## BaZn2Al4 [Cmmm, #65]
r2SCAN meta-GGA results
optical absorption per unit volume of a small spherical particle in water between 400 and 700 nm: 11 μm²/μm³
optical absorption per unit volume of a small spherical particle in water between 700 and 1350 nm: 3.0 μm²/μm³

## BaNdCo2O5 [P4/mmm, #123]
r2SCAN+U results
width of the energy range where the principal components of Re ε differ in sign: 0.92 eV
avg. Im ε_inter for λ from 800 to 2500 nm: 1.6

## hcp Pb, started as hcp
WC results
electronic density of states near the Fermi level (within about 0.2 eV): 0.536 states/eV per atom
average Fermi velocity: 11.92 10⁵ m/s

## Ba6Mg5Ag [Cmmm, #65]
r2SCAN meta-GGA results
average Bader charge of Ba: 0.94 e
average Bader charge of Mg: -0.86 e
average Bader charge of Ag: -1.30 e

## C18H18Bi2Br6S4 [P-1, #2]
r2SCAN+rVV10 shifted to the HSE06 gap results
long-wavelength index of refraction: 2.12
electronic contribution to the dielectric constant: 4.48
RI at 589 nm: 2.28
Δn(λ → ∞): 0.387
Δn at 589 nm: 0.547
Abbe value: 6.9

## KZnPO4 [Pna2_1, #33]
r2SCAN+rVV10 results
atomic volume: 14.2 Å^3/atom
observed: volume 15.30 Å³/atom (diffraction)

## Rb2PaCl7 [C2/c, #15]
r2SCAN+rVV10 results
Vzz(Rb): -2.36 ×10²¹ V/m²
asymmetry parameter of the electric field gradient at Rb: 0.65
size of the Rb NMR quadrupolar coupling CQ: 7.63 MHz
highest nuclear quadrupole resonance frequency of rubidium: 4.08 MHz
Vzz(Pa): -23.7 ×10²¹ V/m²
asymmetry parameter of the electric field gradient at Pa: 0.55

## Ag2ZnGeTe3S [Cm, #8]
HSE06 hybrid DFT results
calculated band-gap energy: 0.50 eV

## V4GeC2As [P-6m2, #187]
r2SCAN meta-GGA results
bulk elastic modulus: 203 GPa

## K2CuBi [Cmcm]
r2SCAN50+SOC results
calculated band-gap energy: 2.96 eV

## Sc3Hf2ZrIr6 [C2/m]
PET-MAD-S 1.6 (machine-learned potential) results
Voigt–Reuss–Hill shear modulus: 59.91 GPa
Hill Young's modulus EH: 160.7 GPa
highest zone-center phonon frequency of the computed cell: 259.0 1/cm
ΔE_mix vs. Cmmm ScHfIr2 and Cmmm ScZrIr2: -0.245 meV atom⁻¹
Poisson's ratio (Voigt–Reuss–Hill average): 0.341
longitudinal wave speed cL in a polycrystal: 4.212 km/s

## cubic RbCl(100)/tetragonal AgGaTe2(101) stack
r2SCAN+rVV10 results
work of separation: 0.185 J/m²
shortest nearest-neighbour distance across the interface: 2.69 angstrom
interface dipole potential step ΔV: -0.712 eV